rhombohedral ZnO (R3m, #160)
functional: BEEF-vdW
volume: 13 Å³ per atom
observed: ZnO (P63mc): volume 11.90 Å³/atom (293 K, diffraction)

tetragonal Ca2LiIn3Al4 (P-4m2, #115)
functional: DFT-PBEsol
volume: 23 Å³ per atom

tetragonal Sc2ZrZn5 (I4/mmm, #139)
functional: DFT (r2SCAN)
volume: 17 Å³ per atom

TaRh5 (Cmmm)
functional: DFT (r2SCAN)
volume: 14 Å³ per atom

tetragonal SrZrPt2 (P4/mmm, #123)
functional: DFT-PBEsol
volume: 21 Å³ per atom

orthorhombic Zr5Mn (Cmmm, #65)
functional: DFT (r2SCAN)
volume: 21 Å³ per atom

InAl2As3 (Imm2)
functional: DFT (r2SCAN)
volume: 25 Å³ per atom

orthorhombic CoB (Pnma, #62), (001) biaxial strain, ε = -1.6%
functional: rev-vdW-DF2
volume: 8 Å³ per atom
observed: unstrained CoB (Pnma): volume 7.86 Å³/atom (diffraction)

monoclinic Ba2Ti2NF9 (P2/c, #13)
functional: r2SCANh
volume: 14 Å³ per atom

cubic SrLaNi4 (F-43m, #216)
functional: DFT (LDA)
volume: 15 Å³ per atom

triclinic Zr2Mo3WO16 (P1, #1), (001) biaxial strain, ε = -0.5%
functional: DFT-PBEsol
volume: 13 Å³ per atom

Ba3SrTa2S9 (P-3m1)
functional: r2SCAN+D3(BJ)-ATM
volume: 27 Å³ per atom

hexagonal ScAgO2 (P6_3/mmc, #194), (0001) biaxial strain, ε = -0.5%
functional: DFT-PBEsol
volume: 13 Å³ per atom

KPtPaS3 (Cmcm)
functional: DFT (r2SCAN)
volume: 24 Å³ per atom

α-BaCu2Se2
functional: DFT (r2SCAN)
volume: 22 Å³ per atom
observed: volume 21.78 Å³/atom (diffraction)

MgZn2-type GdRu2
functional: optB88-vdW
volume: 18 Å³ per atom

tetragonal ordered Mg0.5Hg0.5Se (P-4m2, #115)
functional: PET-MAD-S 1.6 (machine-learned potential)
volume: 28 Å³ per atom

orthorhombic In2STe2 (Imm2, #44)
functional: hybrid DFT (HSE06)
volume: 34 Å³ per atom

TiTaMoIr (F-43m)
functional: DFT (LDA)
volume: 15 Å³ per atom

tetragonal Hf5Zn (P4/mmm, #123)
functional: DFT (r2SCAN)
volume: 21 Å³ per atom

triclinic Cu2Mg7O9 (P-1, #2)
functional: DFT (r2SCAN)
volume: 9 Å³ per atom

orthorhombic Y7IrS5 (Cmc2_1, #36)
functional: DFT (r2SCAN)
volume: 23 Å³ per atom

Ga2SeS2 (Imm2)
functional: DFT (r2SCAN)
volume: 23 Å³ per atom

CuAu-ordered Ga0.5Al0.5As (P-4m2, #115)
functional: r2SCAN+rVV10
volume: 23 Å³ per atom